First-principles data

Task: estimate the HSE06 result for Y2In2GaN5 (No. 166) (-2.25% biaxial strain in the (10-10) plane, other dimensions held).
Answer: theoretical minimum direct band gap 2.795 eV, strain-induced change in total energy 18.62 meV atom⁻¹ and ⟨σ_∥⟩ (tension positive) -11.11 GPa

Q: What does LDA give for Cs2PtF4Cl2 (No. 139)?
A: The theoretical minimum direct band gap is 1.681 eV.

When unstrained GeO2 (rutile, P42/mnm) is measured, the band gap is 4.68 eV (10 K, optical absorption).
Q: What does PBEsol give for tetragonal GeO2 (+1.5% shear strain between [001] and [100])?
A: The theoretical minimum direct band gap is 1.572 eV.

Q: What does SCAN give for AgScPbO4 (No. 82) (on the lattice of AgScGeO4)?
A: The theoretical minimum direct band gap is 0.820 eV.

Q: What does HISS+SOC give for the (0 0 1) surface plane of Sr2VN3 (No. 15) (6.1 Å film)?
A: The theoretical minimum direct band gap is 3.166 eV.

Q: What does PBEsol give for CdGeO3 ilmenite?
A: The theoretical minimum direct band gap is 1.800 eV.

Task: estimate the rSCAN result for Sc2InN3 (P-3m1) (+1% uniaxial strain along [0001]).
Answer: theoretical minimum direct band gap 2.413 eV

In experiments on Ga2S3 (monoclinic, Cc), the band gap is 3.05 eV (single crystal, 300 K, thermoreflectance).
Q: What does DD-r²SCANH give for Ga2S3 (No. 70)?
A: The theoretical minimum direct band gap is 1.792 eV.

In the lab, bulk Ga2O3 (β, C2/m) shows a smallest direct gap of 4.9 eV (ARPES).
Task: estimate the HSEsol result for the (010) surface of Ga2O3 (Pbcn) (5.0 Å film).
Answer: theoretical minimum direct band gap 2.865 eV

Task: estimate the PBEsol result for the (0 1 0) surface plane of CdHg4SSe4 (No. 44) (4.3 Å film).
Answer: theoretical minimum direct band gap 1.178 eV

Q: What does SCAN0 give for TiAs2O6H2 (No. 147) (on the lattice of TiAs2O6F2)?
A: The theoretical minimum direct band gap is 5.736 eV.

Q: What does HSE06 give for Be2Cd2SeS3 (No. 6)?
A: The theoretical minimum direct band gap is 3.039 eV.

Q: What does HSE06+D3 give for RhBr3 (No. 12)?
A: The theoretical minimum direct band gap is 2.811 eV.

Q: What does HSE06 give for Au2SiSe3 (No. 36) (on the lattice of Ag2SiSe3)?
A: The theoretical minimum direct band gap is 2.476 eV and the m_h* (harmonic average over directions) is 0.860 m0.

Q: What does PBEsol give for CsKSn2As2 (No. 156)?
A: The theoretical minimum direct band gap is 0.468 eV.

Task: estimate the evGW0@r²SCAN result for BaSrZnF6 (Imm2).
Answer: theoretical minimum direct band gap 8.857 eV